First-principles data

LaPd2Zn2 (#139) was studied in r2SCAN meta-GGA, where its density equals 8.247 g/cm³, its average nearest-neighbor distance equals 2.688 Å, its lattice constant a equals 4.120 Å, its c equals 11.45 Å and its average nearest-neighbor distance at the 5-coordinate Pd site equals 2.585 Å.
Within HSE06 + spin-orbit coupling, p-type transport in Ag2ZnSiTe4 (#82) is found to have a S at carrier concentration 1e+18 cm⁻³ and T = 300 K of 389 uV/K, a S at carrier concentration 1e+19 cm⁻³ and T = 300 K of 212 uV/K, a S at carrier concentration 1e+20 cm⁻³ and T = 300 K of 100 uV/K and a S at carrier concentration 1e+21 cm⁻³ and T = 300 K of 34 uV/K.
Within HSE06 hybrid DFT, a complex of a substitutional Sb dopant and interstitial Ni in Si is found to have a binding energy for p-type limit, E_F = E_v (energy released on pairing) of -0.12 eV, a binding energy for E_F = E_v + E_g/2 (energy released on pairing) of -0.12 eV, a binding energy for n-type limit, E_F = E_c (energy released on pairing) of -0.12 eV and a binding energy for neutral defects (energy released on pairing) of -0.12 eV.
ordered Ga0.6Al0.4P0.2As0.8 (#160) was studied in HSE06 hybrid DFT, where its frequency of the lowest Γ-point optical mode (negative values denote imaginary frequencies) equals 49.27 1/cm.
Within r2SCAN meta-GGA, Sc6MgAl5 (Cmmm) is found to have a CIELAB lightness L* of 82, a CIE 1976 a* coordinate of 0.00, a colour coordinate b* of 4 and a C* of 4.
Within r2SCAN meta-GGA, Ni8GaSi2 (#12) is found to have a bulk elastic modulus of 193 GPa.
Within r²SCAN with HSE06 band edges, Al on Ge's site in MgGeAs2 (I-42d) is found to have a (0/-) acceptor level above the valence band of 0.03 eV and a (0/-) acceptor level below the conduction band of 1.48 eV.
monoclinic CrCl3 was studied in r²SCANh, where its calculated E_gap equals 3.55 eV. As measured, it has an optical gap of 3.1 eV (monoclinic layered, optical transmission).
Ru2CdAl3 (#65) was studied in SevenNet-l3i5 (machine-learned potential), where its frequency of the lowest Γ-point optical mode (negative values denote imaginary frequencies) equals 69.22 1/cm.
Within HSE06 hybrid DFT, KCdSbI5Br (#1) is found to have an enthalpy of formation of -0.87 eV per atom.
NiSi (#141) was studied in PBEsol+DMFT, where its largest long-lived d-shell local moment in the paramagnetic state equals 0.039 Bohr magnetons, its largest instantaneous d-shell magnetic moment equals 0.969 Bohr magnetons and its quasiparticle mass enhancement 1/Z equals 1.150.
ThTe3 (#63) was studied in r²SCAN+rVV10, where its E_hull equals 9 meV per atom, its cohesion energy equals 4.60 eV per atom, its density equals 7.00 g/cm³ and its formation energy with SOC equals -1.128 eV per atom. In the lab, ThTe3 (ZrSe3 type, monoclinic, P21/m) shows a density of 7.4 g/cm³ (measured density, direct density measurement).
ordered Hf2Ga0.5Al0.5N (#187) was studied in r²SCAN+SOC, where its density of states N(E) averaged over approximately E_F ± 0.2 eV equals 0.300 states/eV per atom.
InAs(110) [F-43m] on La2Zr2O7(110) [Fd-3m] was studied in r²SCAN+rVV10, where its work of separation per unit area equals 0.531 J m⁻², its shortest film–substrate distance equals 2.12 Å and its dipole potential step across the interface equals 1.18 eV.
Within r2SCAN meta-GGA, TiSn7O16 (#71) (remark: without LO-TO splitting) is found to have a highest-frequency Γ mode without LO–TO splitting of 770 1/cm.
Y2InAl2 (P4/mbm) was studied in r2SCAN meta-GGA, where its Al-site V_zz equals -2.55 ×10²¹ V/m², its (V_xx − V_yy)/V_zz at the Al site equals 0.97, its Al quadrupolar coupling constant C_Q (absolute value) equals 9.02 MHz and its highest pure quadrupole resonance frequency of aluminum equals 2.40 MHz.